Calculated properties

| crystal | symmetry | system | method | remark | result | observed |
|---|---|---|---|---|---|---|
| IrSrCl<sub>6</sub> | C2/c | calculated at 300 K | r²SCAN+rVV10 | - | frequency below which heat is carried in 100 nm grains (50%) 31 cm-1; frequency below which heat is carried in 100 nm grains (90%) 65 cm-1 | - |
| NbSiSb | P4/nmm | electron transport | r²SCAN with spin–orbit coupling | The undoped crystal's own electrons and holes change the coefficient by 10 μV/K or more up to 10²¹ per cm³ at 300 K, up to 10²¹ at 600 K and up to 10²¹ at 900 K, and the second set's often at heavier doping and lower temperature too. Those values hang on the overlap, and on giving electrons and holes the same relaxation time. HSE06 gives these bands no gap | Seebeck coefficient at 600 K (doping 1e+18 per cm³) -9 μV/K; Seebeck coefficient at 600 K (doping 1e+19 per cm³) -9 μV/K; Seebeck coefficient at 600 K (doping 1e+20 per cm³) -10 μV/K; Seebeck coefficient at 600 K (doping 1e+21 per cm³) -10 μV/K | - |
| Ti4GaC2Sb | P-6m2 | - | DFT-r2SCAN | - | interband ε2 (3 eV) 12; interband ε2 (5 eV) 12 | - |
| spinel Fe<sub>2</sub>CdO<sub>4</sub> | - | - | PBE0 | - | calculated least direct gap 4.21 eV | Fe2CdO4 (alloy, Fd-3m): smallest direct gap = 2.1 eV (film, 130 nm, optical absorption) |
| Cd<sub>2</sub>MgO<sub>3</sub> | Imm2 | - | r²SCAN+rVV10 | - | volume 14.5 Å³ per atom | - |
| BaSrAsI | R3m | - | MACE-MPA-0 (machine-learned potential) | without LO-TO splitting | top optical phonon 136 cm⁻¹ | - |
| Rb2MnGeCl6 | Fm-3m | - | r²SCAN+U+rVV10 | - | nearest neighbours (Mn–Cl) 2.51 Å; nearest neighbours (Ge–Cl) 2.61 Å; nearest neighbours (Rb–Cl) 3.62 Å | - |
| MnMoTeO6 | P21212 | - | r²SCAN+U+rVV10 and HSE06 | - | strongest infrared line 655 cm-1; strongest infrared line's intensity 1408 km/mol; total infrared intensity 8703 km/mol; highest polar longitudinal frequency 980 cm-1 | - |
| K2ReI6 | P21/c | - | r²SCAN+rVV10 | - | nearest neighbours (Re–I) 2.73 Å; nearest neighbours (K–I) 3.50 Å | - |
| grattarolaite (Fe<sub>3</sub>O<sub>7</sub>P) | - | - | PBEsol+DMFT at 600 K | - | magnetic ions' share of the states at the poorer edge of the gap by DMFT, taken as 0 if there is no gap or a wide band sets it 43 % | - |
| ZnO | P3m1 | electrons | HSE06 with spin–orbit coupling | - | Seebeck coefficient at 900 K (doping 1e+18 per cm³) -460 μV/K; Seebeck coefficient at 900 K (doping 1e+19 per cm³) -267 μV/K | - |
| 4H-SiC | - | Al–vacancy defect pair (AlSi–VSi) | DFT-HSE06 | Al_Si–v_Si(-1) can rearrange into a lower defect; Al_Si–v_Si can rearrange into a lower defect; v_Si can rearrange into a lower defect | binding energy (positive if they attract) (Fermi level at mid-gap) -0.41 eV | - |
| Sr<sub>3</sub>RaCl<sub>8</sub> | I4/mmm | - | r²SCAN+rVV10 shifted to the HSE06 gap | - | onset of direct absorption at 1 per μm 6.79 eV; calculated onset above band gap 0.29 eV; onset of direct absorption at 10 per μm 7.39 eV; direct absorption at 589 nm 0.00 per μm; efficiency of an ideal solar cell 0.5 μm thick by direct absorption 0.0 % | - |
| Pb<sub>2</sub>ZnMgAs<sub>4</sub> | I-4 | - | DFT-PBEsol | - | lowest optical phonon at the zone centre (negative if imaginary) 43.03 cm⁻¹ | - |
| Ni<sub>6</sub>Fe<sub>5</sub>Cr | C2/m | - | DFT-r2SCAN | - | states at the Fermi level per eV per atom of its element (Cr 3d) 0.95; states at the Fermi level per eV per atom of its element (Fe 3d) 0.50; states at the Fermi level per eV per atom of its element (Ni 3d) 0.36 | - |
| MoIrO<sub>5</sub> | P-1 | - | r²SCAN+rVV10 | - | density 7.91 g/cm³; energy above competing phases 82 meV/atom; cohesive energy 5.51 eV/atom; states at Fermi level 0.25 per eV per atom | - |
| BiThNSe2 | P4/nmm | - | r²SCAN+rVV10 | - | quadrupole coupling size (Th) 2786 MHz; highest NQR line (Th) 836 MHz; field gradient Vzz (N) 0.83 ×10²¹ V/m²; field gradient's asymmetry (N) 0.00; quadrupole coupling size (N) 0.410 MHz; highest NQR line (N) 0.308 MHz | - |
| TlUO3 | Pm-3m | - | DFT-r2SCAN | - | bulk modulus 148 GPa | - |
| 1T-HfTe<sub>2</sub> | P-3m1 | - | r²SCAN with spin-orbit coupling | - | inversion energy by r2SCAN (negative if inverted) 0.27 eV | - |
| ErAu–ZnO(10-10) interface | - | - | DFT-r2SCAN | - | interface energy -3.83 J/m² | - |
| Pt3Ni3Ge2Si | P-62m | - | SG4 | - | density of states within about 0.2 eV of the Fermi level 0.284 states/eV per atom | - |
| TiLaO<sub>2</sub>N | P1 | - | DFT-HSE06 | - | calculated band gap 1.51 eV | - |
| RhSbTe | P2<sub>1</sub>3 | - | DFT-r2SCAN | - | mean phonon frequency (Rh) 177 cm-1; mean phonon frequency (Sb) 147 cm-1; mean phonon frequency (Te) 144 cm-1 | - |
| TiCu<sub>4</sub>Te<sub>4</sub> | I-42m | - | HSE06 with spin–orbit coupling | - | undoped conductivity over relaxation time (900 K) 0.0011 ×10¹⁸ per Ω m s | - |
| HgLi<sub>2</sub>K<sub>3</sub>F<sub>9</sub> | P-3m1 | - | DFT-r2SCAN | - | energy above hull 23 meV/atom; cohesive energy 3.35 eV/atom; density 3.99 g/cm³; formation energy with spin-orbit coupling -2.420 eV/atom | - |
| CuPd<sub>3</sub>Sr<sub>4</sub> | Pmm2 | - | DFT-r2SCAN | - | field gradient Vzz (Cu) 4.43 ×10²¹ V/m²; field gradient's asymmetry (Cu) 0.75; quadrupole coupling size (Cu) 23.5 MHz; highest NQR line (Cu) 12.8 MHz | - |
| Ti<sub>3</sub>Sb | I4/mmm | neutral O interstitial (O<sub>i</sub>), 36-atom simulation cell | DFT-PBEsol | - | density of states within about 0.4 eV of the Fermi level 1.200 states/eV per atom; net spin moment of the cell 0.001 μB; largest spin moment on one atom 0.000 μB | - |
| Zn<sub>3</sub>MgO<sub>4</sub> | P6<sub>3</sub>mc | (10-10) surface plane | DFT-r2SCAN | - | surface energy 1.14 J/m² | - |
| Ir<sub>5</sub>WSc<sub>2</sub>B<sub>2</sub> | P4/mbm | - | DFT-r2SCAN | - | electrons per atom (filled shells, B 2p) 2.6; band centre from the Fermi level (filled shells, B 2p) -5.25 eV | - |
| Al<sub>3</sub>CuPd<sub>2</sub>La<sub>3</sub> | P-62m | - | DFT-r2SCAN | metallic, and in good metals electrons carry most of the heat | bulk over shear modulus 2.28; longitudinal sound speed 4.36 km/s; transverse sound speed 2.30 km/s; mean sound speed 2.57 km/s; Debye temperature 273 K; minimum lattice thermal conductivity 0.64 W/(m K) | - |
| RhCa<sub>2</sub>P | Amm2 | - | DFT-r2SCAN | - | reflectance (450 nm) 40 %; reflectance (550 nm) 45 %; reflectance (633 nm) 46 %; reflectance (650 nm) 46 % | - |
| Fm-3m PbTe(111) on R-3m Bi2Se3(0001) | - | - | r²SCAN+rVV10 | - | work of separation 0.24 J/m²; shortest distance across 3.15 Å | - |